{"formula": "Zr-Pd-Pt compound ZrPdPt₇", "sg": "Fmm2", "xc": "PBEsol+DMFT", "Sommerfeld constant [mJ/(mol K²)]": 20.250}
{"formula": "Ti-Ta-Mo compound TiTa₂Mo", "sg": "P4/mmm", "xc": "PBEsol+DMFT", "Sommerfeld constant [mJ/(mol K²)]": 14.516}
{"formula": "V-Ni-Ga compound V₄NiGa", "sg": "Cmmm", "case": "(100)-oriented surface, 7.8 Å film", "xc": "PBEsol+DMFT", "Sommerfeld constant [mJ/(mol K²)]": 21.558}
{"formula": "Hf-Zr-Co compound HfZr₂Co₃", "sg": "P3̄m1", "xc": "PBEsol+DMFT", "Sommerfeld constant [mJ/(mol K²)]": 23.580}
{"formula": "SnTiSe₂Te₂", "sg": "P3m1", "xc": "PBEsol+DMFT", "Sommerfeld constant [mJ/(mol K²)]": 4.350}
{"formula": "potassium titanium fluoride K₂TiF₅", "sg": "Immm", "case": "(100)-oriented surface, 6.0 Å film", "xc": "PBEsol+DMFT", "Sommerfeld constant [mJ/(mol K²)]": 34.536}
{"formula": "vanadium molybdenum arsenide VMoAs₂", "sg": "P3̄m1", "xc": "PBEsol+DMFT", "Sommerfeld constant [mJ/(mol K²)]": 8.408}
{"formula": "lanthanum nickel silicide LaNi₄Si", "sg": "Cmmm", "xc": "PBEsol+DMFT", "Sommerfeld constant [mJ/(mol K²)]": 12.084}
{"formula": "niobium arsenide (NbAs)", "sg": "I4₁md", "xc": "PBEsol+DMFT", "Sommerfeld constant [mJ/(mol K²)]": 0.300, "experiment": "Sommerfeld coefficient = 0.09 mJ/(mol K²) (below 7 K, by thermal relaxation calorimetry, on three single crystals together)"}
{"formula": "tantalum vanadium tin selenide Ta₂VSnSe₈", "sg": "P3m1", "xc": "PBEsol+DMFT", "Sommerfeld constant [mJ/(mol K²)]": 25.40}
{"formula": "VSn₂S₂Se₄", "sg": "C2/m", "xc": "PBEsol+DMFT", "Sommerfeld constant [mJ/(mol K²)]": 37.449}
{"formula": "yttrium titanium arsenide YTi₂As₃", "sg": "I4/mmm", "xc": "PBEsol+DMFT", "Sommerfeld constant [mJ/(mol K²)]": 13.590}
{"formula": "strontium palladium arsenide SrPdAs", "sg": "I4₁md", "xc": "PBEsol+DMFT", "Sommerfeld constant [mJ/(mol K²)]": 2.718}
{"formula": "Mn-Mo compound Mn₃Mo", "sg": "Immm", "case": "-1.6% biaxial strain in the (001) plane", "xc": "PBEsol+DMFT", "Sommerfeld constant [mJ/(mol K²)]": 55.64}
{"formula": "hexagonal iron germanide (FeGe)", "case": "-1.5% uniaxial strain along [0001]", "xc": "PBEsol+DMFT", "Sommerfeld constant [mJ/(mol K²)]": 47.20, "experiment": "FeGe (P213): Sommerfeld coefficient = 10.6 mJ/(mol K²) (at low temperatures, from the heat capacity, on single crystals)"}
{"formula": "Ni-Ag compound Ni₇Ag₄", "sg": "C2/m", "xc": "PBEsol+DMFT", "Sommerfeld constant [mJ/(mol K²)]": 184.6}
{"formula": "Co-Ag-Cu compound CoAg₂Cu", "sg": "R3m", "case": "(112̄0)-oriented surface, 4.1 Å film", "xc": "PBEsol+DMFT", "Sommerfeld constant [mJ/(mol K²)]": 33.976}
{"formula": "nickel antimonide Ni₃Sb₂", "sg": "Ibam", "case": "+1% biaxial strain in the (001) plane", "xc": "PBEsol+DMFT", "Sommerfeld constant [mJ/(mol K²)]": 6.690}
{"formula": "scandium iridium nickel boride ScIr₂NiB", "sg": "P4/mmm", "xc": "PBEsol+DMFT", "Sommerfeld constant [mJ/(mol K²)]": 1.780}
{"formula": "VNi5", "sg": "Cmmm", "xc": "PBEsol+DMFT", "Sommerfeld constant [mJ/(mol K²)]": 19.368}
{"formula": "Rh-Pt compound Rh₃Pt", "sg": "I4/mmm", "xc": "PBEsol+DMFT", "Sommerfeld constant [mJ/(mol K²)]": 16.256}
{"formula": "Cd-Ru-Ga compound CdRuGa", "sg": "Cmcm", "case": "on the lattice of MgRuGa", "xc": "PBEsol+DMFT", "Sommerfeld constant [mJ/(mol K²)]": 2.988}
{"formula": "titanium iron platinum nitride Ti₂FePtN", "sg": "Cmmm", "xc": "PBEsol+DMFT", "Sommerfeld constant [mJ/(mol K²)]": 22.185}
{"formula": "rhodium phosphide Rh₃P₂", "sg": "P4̄m2", "xc": "PBEsol+DMFT", "Sommerfeld constant [mJ/(mol K²)]": 5.685}